- Ta3Nb2O11ClF (Cmcm): r2SCAN+D4 (remark: the magnetic order is undecided) magnetization M 0.0 μB per atom
- TaMnNiPt (Pmmm): r²SCAN bulk modulus 213 GPa
- NbBe12(100) (I4/mmm), outermost layer Be, subsurface Be and 4 Be: r²SCAN E_vac − EF 4.9 eV
- LaNiAs (P63/mmc): SevenNet-0 (machine-learned potential) atomic volume 21 Å^3/atom
- KNdGeS4 (P21): r2SCAN+rVV10 E_form -1.5 eV per atom
- tetragonal TiSb2(110)/tetragonal Mo3B2(100): r2SCAN+rVV10 work of separation 3.67 J m⁻², minimum distance across the interface d_min 2.29 Å, Φ(TiSb2) − Φ(Mo3B2) 0.945 eV
- rhombohedral arsenic, substitutional silicon impurity (Si_As), 1-in-54 replacement: LDA (remark: doubtful: it includes the strain energy of another functional's geometry) ΔE_sub -0.1 eV
- Co2Ni5Rh5 (C2/m): r²SCAN plasma frequency 4.41 eV, r.m.s. Fermi speed 3.19 ×10⁵ m/s, bulk resistivity × electron mean free path 9.82 ×10⁻¹⁶ Ω m², ħω_p,min 4.13 eV, largest principal value of ωp 4.56 eV, ρ × λ (best axis) 9.31 ×10⁻¹⁶ Ω m²
- BaScCuTe3 (Cmcm): GGA-PBEsol isotropic shear modulus μ (Hill approximation) 24.17 GPa, Hill Young's modulus EH 61.26 GPa, Poisson's ratio (Hill) 0.267, longitudinal sound speed in the polycrystalline material 3.502 km/s, transverse wave speed cT in a polycrystalline solid 1.973 km/s, θD from elastic constants 215.1 K
- amorphous Si75Ba15Al10 oxynitride with 16% N: r2SCAN+rVV10 (remark: a learned potential made the glass; the cells have voids) harmonic phonon specific heat at 100 K 0.218 J g⁻¹ K⁻¹, harmonic phonon specific heat at 150 K 0.335 J g⁻¹ K⁻¹, harmonic phonon specific heat at 200 K 0.433 J g⁻¹ K⁻¹, harmonic phonon specific heat at 250 K 0.516 J g⁻¹ K⁻¹, harmonic phonon specific heat at 300 K 0.585 J g⁻¹ K⁻¹, harmonic phonon specific heat at 400 K 0.688 J g⁻¹ K⁻¹
- Cs2Li2CeS4 (C2/m): r2SCAN+rVV10 average Bader volume of Cs 36.3 Å^3, average Bader volume of Li 3.5 Å^3, average Bader volume of Ce 18.6 Å^3, average Bader volume of S 34.1 Å^3
- K3PbS3 (C2/m): r2SCAN+rVV10 energy above the ground-state hull 55 meV atom⁻¹, crystal binding energy relative to isolated atoms 3.20 eV per atom, crystallographic density Dx 3.19 g/cc, formation enthalpy with spin-orbit coupling -1.025 eV per atom
- Ag2CdSiS4 (P21): HSE06 calculated band gap Eg 2.3 eV; vs experiment: Ag2CdSiS4 (Pmn21): band gap = 2.56 eV (powder, diffuse reflectance)
- Dy2Cr2C3 (C2/m): r²SCAN (remark: 4f levels left out) calculated band gap Eg 0.0 eV
- LiPu2Cl8 (C2/m): HSE06 calculated Eg (one spin channel) 4.56 eV
- TiCu4ZnAl2 (P4/mmm): r²SCAN (ρλ)_max (worst transport axis) 15.7 ×10⁻¹⁶ Ω m²